DFT results

In₅Cl₃I₂(100) surface (C2/m, No. 12), 12.7 Å thick by HSE03 → calculated lowest direct bandgap 2.358 eV
B₂S₃ (R-3c, No. 167) by HSE06 → calculated energy band gap of an isolated layer 2.84 eV
Ga(010)/1L-PtS₂ junction by r2SCAN+rVV10 → work of adhesion W_adh for rigid separation 0.855 J m⁻², interface distance d 2.29 angstrom, WF of the contact 4.88 eV, vacuum level (VL) shift due to the added sheet 0.263 eV
KErO₂ (R-3m, No. 166), Tb_{Er}, in the growth regime where the defect forms most readily by r2SCAN with HSE06 band edges → formation energy with the Fermi level at midgap -0.02 eV
Sr₂FeF₆ (P2₁/c, No. 14), for T = 300 K by r2SCAN+U → 50% thermal conductivity accumulation frequency at 100 nm grain size 51 cm^-1, 90% thermal conductivity accumulation frequency at 100 nm grain size 182 cm^-1
AgHfTeO₆ (C2/c, No. 15) by r2SCAN shifted to the HSE06 gap → calculated E_onset − Eg 0.13 eV, absorption threshold for vertical transitions at α = 10 μm⁻¹ 2.21 eV, linear absorption coefficient (direct transitions, 589 nm) 1.1 per μm, maximum theoretical PV efficiency for a 0.5-micrometer-thick absorber (direct absorption only) 18.6 %
NiMnF6 (R-3) by r2SCAN+U → m*_DOS (electrons) 6.1 m0, CB effective density of states at 300 K 3.8e+20 per cm³, energy separation to the next conduction band of the same spin 0.30 eV, exchange splitting between the conduction band minima of the two spin channels 0.96 eV, effective hole mass 11 m0, hole DOS mass mdh 13 m0
Li₂CrPaSe₄ (P2/m, No. 10) by r2SCAN → Cr atomic magnetic moment μ(Cr) 3.58 Bohr magnetons, Pa atomic magnetic moment μ(Pa) 0.89 Bohr magnetons
MoSi₂(001)/SiC(110) (F-43m) interface by r2SCAN+rVV10 → minimum interfacial distance 1.87 angstrom, interface dipole -0.692 eV
Zn₂GaPN₄ (I-4, No. 82), negative charge carriers (e⁻) by r2SCAN+SOC → highest power factor normalised by the relaxation time at 300 K 2.2 ×10¹⁰ W/(m K² s), highest power factor normalised by the relaxation time at 600 K 6.2 ×10¹⁰ W/(m K² s), highest power factor normalised by the relaxation time at 900 K 11 ×10¹⁰ W/(m K² s)
YAs3O9 (Cc), holes by HSE06+SOC (remark: The holes are so heavy that they may hop rather than move in bands, which the calculation assumes) → highest power factor normalised by the relaxation time at 300 K 6.4 ×10¹⁰ W/(m K² s), highest power factor normalised by the relaxation time at 600 K 6.0 ×10¹⁰ W/(m K² s), highest power factor normalised by the relaxation time at 900 K 5.5 ×10¹⁰ W/(m K² s)
mariinskite (BeCr₂O₄), temperature: 600 by Boltzmann equation in r2SCAN+U (remark: without scattering by spins) → κl,avg at T = 600 K from r²SCAN+U 19.4 W/(m K), lattice thermal conductivity along the least conductive direction at 600 K (BTE, r2SCAN+U) 16.50 W/(m K), ratio of κph along the most conductive direction to that along the least conductive (600 K, Boltzmann equation, r²SCAN+U) 1.33
MgCd₅As₄ (Pbca, No. 61) by r2SCAN+rVV10 → bulk modulus B 55 GPa
MnTi₃Se₆ (R-3, No. 148) by r2SCAN → density of states at the Fermi level 0.44 per eV per atom
TlBiTe₂ (R-3m, No. 166), V_{Tl}, in the growth regime where the defect forms most readily by r2SCAN+rVV10 with HSE06 band edges → formation energy with the Fermi level at midgap 0.01 eV
Zn₁₆SnSi₁₆Sb₃₁(100) surface (C2, No. 5) by r2SCAN → surface energy γ 0.70 J m⁻²
Sr₃Te₂S (I4/mmm, No. 139), N_{Te}, in the growth regime where the defect forms most readily by r2SCAN+rVV10 with HSE06 band edges → defect formation energy of the +2 charge state for EF at the valence band edge 2.83 eV, defect formation energy of the 0 charge state for EF at the valence band edge 1.84 eV, defect formation energy of the -1 charge state for EF at the valence band edge 2.92 eV
Nd₂TbTaN₄(20-1) surface (C2/c, No. 15) by r2SCAN (remark: on (20−1), N next to Nd, H to N and Nd) → r2SCAN activation energy for dissociation of adsorbed NH₃ 0.41 eV, NH₃ dissociation TS energy (r2SCAN) -0.29 eV
Ba3ThSe7 (Imm2) by r2SCAN and r2SCAN+rVV10 → max. polar LO freq. 275 cm^-1
Y₄Al₂O₉ (P2₁/c, No. 14), N_{O}, site multiplicity 4, Wyckoff letter e, coordinates 0.43 0.24 0.62 by r2SCAN with HSE06 band edges → emission bandwidth at 300 K for electron capture by a center of charge 0 0.76 eV
BiF4 (I41/amd) by r2SCAN → unscreened plasma frequency 1.26 eV, Fermi velocity vF (rms) 2.82 ×10⁵ m/s, ρ0 × λ 93.6 ×10⁻¹⁶ Ω m², plasma frequency along the direction where it is lowest 0.75 eV, ħω_p (max) 1.44 eV, resistivity × MFP along the best axis 77.4 ×10⁻¹⁶ Ω m²
Mn₃NiP₂ (Pmc2₁, No. 26) by r2SCAN → formation enthalpy -0.61 eV atom⁻¹
HoBiCd₂O₆ (R3, No. 146) by r2SCAN → me* (∥ ab) 0.28 m0, effective electron mass in the c direction 0.30 m0
amorphous Hf0.6Ti0.4O2 on GaN by r2SCAN with hybrid band edges (remark: a learned potential made the glass; this method failed a lab check: barrier for electrons) → conduction band discontinuity ΔEc (positive if higher in Hf₀.₆Ti₀.₄O₂) 1.26 eV
TaMo4W (Amm2) by HSE06 → mean atomic volume 15.8 Å3/atom
BaPt₄Si₄, (100) slab, about 13 Å thick, orientation given in the ordered crystal's axes, with copper in place of the outermost platinum by HISS+SOC → work function Φ 4.07 eV
amorphous La2Si2O7, La vacancy by HSE06 (remark: this method missed its lab check; a learned potential made the glass; only 2 of 6 sites gave a value) → std. dev. over sites, vertical level vs. VBM, -3 → -2 0.14 eV
Ag₃RhF₇ (Cm, No. 8) by r2SCAN → formation enthalpy -1.46 eV atom⁻¹
Ca₂Ni₃Al₉ (Cmcm, No. 63) by r2SCAN → mean atomic volume 15.8 Å3/atom
Fm-3m Al(100) on Pm-3m HoHg(100) by r2SCAN+rVV10 → work of separation 2.53 J m⁻², minimum interfacial distance 2.91 angstrom, Φ(Al) − Φ(HoHg) 0.893 eV
Cu4O3 (I41/amd) by PBEsol → maximum local magnetic moment 0.38 Bohr magnetons, μ0M 0.00 T, unsigned degree of spin polarisation at EF 0.00 %, min(E_non-FM) − EFM -7 meV per magnetic atom; vs measured: ordered moment = 0.46 μB (for Cu, on Cu²⁺, the only magnetic site, by neutron diffraction, on a natural single crystal)
LuBiV₂O₈ (I-4, No. 82) by r2SCAN → wavenumber of the lowest-lying optical phonon at the Brillouin zone centre (negative if imaginary) 86.21 cm^-1